When PdGaCrO6 (#102) is calculated with r2SCAN, the heat capacity at constant volume (50 K) is 11.7 J/(mol K), the heat capacity at constant volume (100 K) is 50.4 J/(mol K), the heat capacity at constant volume (200 K) is 119.7 J/(mol K), the heat capacity at constant volume (298 K) is 161.1 J/(mol K), the heat capacity at constant volume (600 K) is 204.3 J/(mol K) and the heat capacity at constant volume (1000 K) is 216.9 J/(mol K).
We ran r2SCAN on Li2ZnSiO4 (lithium zinc silicate) (#31) and found that its phonon entropy at 50 K is 4.8 J/(mol K), its phonon entropy at 100 K is 21.6 J/(mol K), its phonon entropy at 200 K is 68.8 J/(mol K), its phonon entropy at 298 K is 115.2 J/(mol K), its phonon entropy at 600 K is 226.4 J/(mol K) and its phonon entropy at 1000 K is 320.8 J/(mol K).
When Sc2RuIr (#123) is calculated with r2SCAN, the entropy at 298.15 K is 123.20 J/(mol K).
We ran PBEsol+DMFT on a sheet of FeNiSe4 (C2/m) (1 layer) and found that its γel is 68.40 mJ/(mol K²).
We ran r2SCAN on RuAl2 (#139) and found that its orientation-averaged linear thermal expansion coefficient αL(300 K) is 7.439 10⁻⁶/K, its mean Gruneisen parameter ⟨γ⟩ (300 K) is 1.598, its heat capacity Cp at room temperature is 64.71 J/(mol K) and its entropy at 298.15 K is 63.84 J/(mol K). In the lab, RuAl2 (orthorhombic TiSi2 type, Fddd) shows a heat capacity of 62.01 J/(mol K) (ceramic, 300 K, laser flash).
We ran r2SCAN on GdBi2O4Cl (#123) and found that its heat capacity at constant volume (50 K) is 48.8 J/(mol K), its heat capacity at constant volume (100 K) is 95.2 J/(mol K), its heat capacity at constant volume (200 K) is 148.0 J/(mol K), its heat capacity at constant volume (298 K) is 171.2 J/(mol K), its heat capacity at constant volume (600 K) is 191.2 J/(mol K) and its heat capacity at constant volume (1000 K) is 196.8 J/(mol K).
We ran r2SCAN on KGdPdO3 (C2/m) and found that its phonon entropy at 50 K is 13.2 J/(mol K), its phonon entropy at 100 K is 46.8 J/(mol K), its phonon entropy at 200 K is 108.6 J/(mol K), its phonon entropy at 298 K is 156.0 J/(mol K), its phonon entropy at 600 K is 250.8 J/(mol K) and its phonon entropy at 1000 K is 325.2 J/(mol K).
We ran PET-OMAD-S (machine-learned potential) on Hf3SnO8 (#215) and found that its lowest zone-center optical phonon frequency (negative if imaginary) is 110.1 cm⁻¹, its orientation-averaged linear thermal expansion coefficient αL(300 K) is 7.542 10⁻⁶/K, its mean Gruneisen parameter ⟨γ⟩ (300 K) is 1.733, its heat capacity Cp at room temperature is 232.3 J/(mol K) and its entropy at 298.15 K is 241.3 J/(mol K). When Hf3SnO8 (alloy, Pbcn) is measured, the linear thermal expansion coefficient is 4 10⁻⁶/K (303 to 1073 K, approximate mean over 30 to 800 degC).
When Pd6SnBi2 (I4mm) is calculated with r2SCAN, the energy above the convex hull is 23 meV/atom, the atomization energy per atom is 3.96 eV/atom, the total density of states (TDOS) at EF is 0.37 per eV per atom, the bare Sommerfeld coefficient is 7.92 mJ/(mol K²), the mass density is 11.23 g/cm^3 and the ΔHf (incl. SOC) is -0.326 eV/atom.
When Mg2Fe3Sn (R-3m) is calculated with r2SCAN, the energy above the convex hull is 230 meV/atom, the atomization energy per atom is 3.35 eV/atom, the total density of states (TDOS) at EF is 0.71 per eV per atom, the bare Sommerfeld coefficient is 9.96 mJ/(mol K²), the mass density is 5.62 g/cm^3 and the ΔHf (incl. SOC) is 0.099 eV/atom.
When Al2O3 (aluminium oxide) (#83) is calculated with r2SCAN, harmonic, the first phonon band gap edge ratio from r2SCAN (upper/lower, 1 when there is no gap) is 1, the E_ZPE (r2SCAN) is 90.9 meV/atom and the vibrational entropy S_vib at 298 K (r2SCAN) is 61.0 J/(mol K). Measurements on Al2O3 (α (corundum), R-3c) find a standard entropy of 50.99 J/(mol K) (298 K).
When Nb2Ni9Zn (#123) is calculated with r2SCAN, the energy above the convex hull is 14 meV/atom, the atomization energy per atom is 4.92 eV/atom, the total density of states (TDOS) at EF is 0.18 per eV per atom, the bare Sommerfeld coefficient is 4.9 mJ/(mol K²) and the mass density is 9.23 g/cm^3.
We ran r2SCAN+rVV10 on glassy Si0.8Ca0.2O0.826N0.649 (remark: a learned potential made the glass) and found that its vibrational entropy at room temperature is 1.60 k_B per atom and its zero-point energy is 100 meV/atom.
We ran r2SCAN+rVV10 on C3H5AgOS2 (#14) and found that its phonon entropy at 50 K is 28 J/(mol K), its phonon entropy at 100 K is 70 J/(mol K), its phonon entropy at 200 K is 138 J/(mol K), its phonon entropy at 298 K is 190 J/(mol K), its phonon entropy at 600 K is 310 J/(mol K) and its phonon entropy at 1000 K is 424 J/(mol K).
We ran PBEsol on TiNi2In (#225) and found that its lowest zone-center optical phonon frequency (negative if imaginary) is 117.5 cm⁻¹, its orientation-averaged linear thermal expansion coefficient αL(300 K) is 12.73 10⁻⁶/K, its mean Gruneisen parameter ⟨γ⟩ (300 K) is 2.174, its heat capacity Cp at room temperature is 99.00 J/(mol K) and its entropy at 298.15 K is 138.96 J/(mol K).
We ran r2SCAN on Ni2IrZn8 (#65) and found that its energy above the convex hull is 70 meV/atom, its atomization energy per atom is 2.73 eV/atom, its total density of states (TDOS) at EF is 0.39 per eV per atom, its bare Sommerfeld coefficient is 10.2 mJ/(mol K²), its mass density is 9.20 g/cm^3 and its ΔHf (incl. SOC) is -0.162 eV/atom.